Simulation summary

At the AM05 level, hexagonal close-packed Mo shows a volume of 15.6 Å³/atom. Experiment gives Mo (Im-3m) a volume of 15.58 Å³/atom (diffraction).
At the DFT (PBE) level, TaLuO4 in P-4m2, tetragonal (remark: doubtful) shows a mean electron effective mass of 0.67 m_e.
At the DFT (PBE) level, BeTe in F-43m (+0.75% biaxial strain in the (001) plane) shows a mean electronic relative permittivity of 7.524, a long-wavelength refractive index (mean over directions) of 2.743 and a birefringence (extraordinary less ordinary index) of -0.017. Experiment gives unstrained BeTe (F-43m) a refractive index of 2.65 (at 589 nm). Experiment gives unstrained BeTe (zinc blende, F-43m) an electronic permittivity of 7 (298 K, infrared reflection).
According to r²SCAN with spin-orbit coupling, BiNa2Rb in Pmmn, orthorhombic has an inversion energy by r2SCAN (negative if inverted) of -0.03 eV.
According to r²SCAN+rVV10, RbICl4 in C2/c, monoclinic has a mean electron effective mass of 2.58 m_e.
At the SevenNet-0 (machine-learned potential) level, MoHfN2 in P-6m2, hexagonal (remark: without LO-TO splitting) shows a highest zone-center phonon frequency of 681 cm-1.
At the r²SCAN+U level, V3Rb2Fr2F10 in I4/mmm, tetragonal shows a density of 5.53 g/cm³ and an energy above competing phases of 3 meV/atom.
According to DFT (PBE), UScTe3 in Cmcm, orthorhombic has a density of 7.40 g/cm³, an energy above competing phases of 8 meV/atom and a cohesive energy of 4.46 eV/atom.
At the DFT (r2SCAN) level, LiNCO in R3m, rhombohedral shows a mean electron effective mass of 0.69 m_e.
According to DFT (r2SCAN), Pd3BaAs2 in P6/mmm, hexagonal has a volume of 20.3 Å³/atom.
According to hybrid DFT (HSE06), Cs2Te2 in Cmmm, orthorhombic has a calculated least direct gap of 1.34 eV.
At the DFT (PBEsol) level, gamma-AlTi (at 6 GPa) shows a volume of 15.1 Å³/atom.